Te (P3121): calculated and measured properties

C12. Calculations give 18.4 GPa with DFT (PBE), 11.01 GPa with PET-OMAD-S (machine-learned potential), 5.39 GPa with r2SCAN meta-GGA, 15.1 GPa with DFT-LDA, 8.79 GPa with RPBE, 11.72 GPa with PET-MAD-S 1.6+D3(BJ) (machine-learned potential), 12.93 GPa with DFT (PBEsol) and 8.96 GPa with PET-MAD-S 1.6 (machine-learned potential). In the lab it is 9.1 GPa (single crystal) and 8.45 GPa (single crystal).

Shear modulus. Calculations give 26.32 GPa with DFT (PBE), 9.68 GPa with PET-MAD-S 1.6+D3(BJ) (machine-learned potential), 11.38 GPa with RPBE, 8.07 GPa with PET-MAD-S 1.6 (machine-learned potential), 26.37 GPa with PET-OMAD-S (machine-learned potential), 23.31 GPa with DFT (PBEsol), 25.14 GPa with DFT-LDA and 11.3 GPa with r2SCAN meta-GGA. In the lab it is 16.7 GPa (polycrystal, 298 K), 15.5 GPa (trigonal, polycrystal, 293 K), 15.4 GPa and 16 GPa (trigonal).

Heat capacity at 300 K. Calculations give 24.86 J/(K mol Te) with DFT (PBEsol), 25.14 J/(K mol Te) with r2SCAN meta-GGA and 24.55 J/(K mol Te) with PET-OMAD-S (machine-learned potential). In the lab it is 25.6 J/(mol K) (heat capacity, rhombohedral, 300 K).

C11. Calculations give 59.73 GPa with DFT-LDA, 29.2 GPa with PET-MAD-S 1.6+D3(BJ) (machine-learned potential), 68.5 GPa with DFT (PBE), 22.54 GPa with PET-MAD-S 1.6 (machine-learned potential), 50.36 GPa with PET-OMAD-S (machine-learned potential), 26.05 GPa with RPBE, 53.23 GPa with DFT (PBEsol) and 20.67 GPa with r2SCAN meta-GGA. Measurements give 32.7 GPa (single crystal, 295 K, sound velocity).

Density. Calculations give 5.801 g/cm³ with HSE06 hybrid DFT, 5.962 g/cm³ with rVV10 and 5.859 g/cm³ with r2SCAN meta-GGA. In the lab it is 6.25 g/cm³ (hexagonal chains, 298 K) and 6.24 g/cm³ (hexagonal-rhombohedral, 293 K).

Poisson's ratio. Calculations give 0.256 with RPBE, 0.218 with r2SCAN meta-GGA, 0.302 with PET-MAD-S 1.6 (machine-learned potential), 0.263 with DFT (PBE), 0.187 with PET-OMAD-S (machine-learned potential), 0.235 with DFT (PBEsol), 0.24 with DFT-LDA and 0.31 with PET-MAD-S 1.6+D3(BJ) (machine-learned potential). In the lab it is 0.33 (hexagonal).